DFT results

## AuCu3-type ScIn$_3$
PBEsol results
lowest q = 0 optical phonon frequency ν$_{opt}$ (minus sign if imaginary): 90.40 cm^-1
average linear CTE at 300 K: 18.91 10⁻⁶/K
average Grüneisen parameter at 300 K: 2.019
constant-pressure heat capacity at 300 K: 101.72 J/(mol K)
third-law entropy at 298.15 K: 169.84 J/(mol K)

## ScRh$_3$B (No. 221)
PBEsol results
lowest q = 0 optical phonon frequency ν$_{opt}$ (minus sign if imaginary): 133.5 cm^-1
average linear CTE at 300 K: 7.545 10⁻⁶/K
average Grüneisen parameter at 300 K: 1.864
constant-pressure heat capacity at 300 K: 109.30 J/(mol K)
third-law entropy at 298.15 K: 137.90 J/(mol K)

## CoFeSe4 (P2/m), double counting: fixed, kelvin: 600
PBEsol+DMFT at 600 K with a fixed double counting results
magnetic-ion character at the poorer band edge in DMFT, set to 0 if gapless or if a wide band determines the gap: 0.0 %
electronic heat capacity coefficient by DMFT: 19.2 mJ/(mol K²)

## ordered In$_{0.5}$Al$_{0.5}$As$_{0.5}$Sb$_{0.5}$ (No. 156)
PBEsol results
lowest q = 0 optical phonon frequency ν$_{opt}$ (minus sign if imaginary): 40.29 cm^-1
average linear CTE at 300 K: 4.236 10⁻⁶/K
α$_{⊥c}$(300 K): 4.236 10⁻⁶/K
linear thermal expansion coefficient parallel to the c axis at 300 K: 4.237 10⁻⁶/K
average Grüneisen parameter at 300 K: 0.513
constant-pressure heat capacity at 300 K: 46.60 J/(mol K)

## PtCu3 (Pm-3m), at 3 GPa
PBEsol results
lowest q = 0 optical phonon frequency ν$_{opt}$ (minus sign if imaginary): 147.6 cm^-1
average linear CTE at 300 K: 10.54 10⁻⁶/K
average Grüneisen parameter at 300 K: 2.059
constant-pressure heat capacity at 300 K: 97.16 J/(mol K)
third-law entropy at 298.15 K: 132.32 J/(mol K)

## CaAl2Si2-type BaMg2As2 (P-3m1)
PBEsol results
lowest q = 0 optical phonon frequency ν$_{opt}$ (minus sign if imaginary): 91.48 cm^-1
average linear CTE at 300 K: 12.74 10⁻⁶/K
α$_{⊥c}$(300 K): 11.63 10⁻⁶/K
linear thermal expansion coefficient parallel to the c axis at 300 K: 14.97 10⁻⁶/K
average Grüneisen parameter at 300 K: 1.268
constant-pressure heat capacity at 300 K: 119.30 J/(mol K)

## cubic SrCl$_2$
LDA results
lowest q = 0 optical phonon frequency ν$_{opt}$ (minus sign if imaginary): 155.7 cm^-1
average linear CTE at 300 K: 19.70 10⁻⁶/K
average Grüneisen parameter at 300 K: 1.730
constant-pressure heat capacity at 300 K: 73.80 J/(mol K)
third-law entropy at 298.15 K: 109.32 J/(mol K)
observed: linear thermal expansion coefficient = 20.8 10⁻⁶/K (273 K, constant term of fitted polynomial, slightly extrapolated to 0 °C, X-ray diffraction), heat capacity = 75.6 J/(mol K) (298.15 K, evaluated compilation), standard entropy = 114.85 J/(mol K) (α, 298 K)

## Pd$_2$AgH$_2$ (No. 156)
a learned potential, harmonic, at constant volume, on a structure that the potential relaxed and DFT didn't results
MLIP harmonic C$_V$(298 K): 83.0 J/(mol K)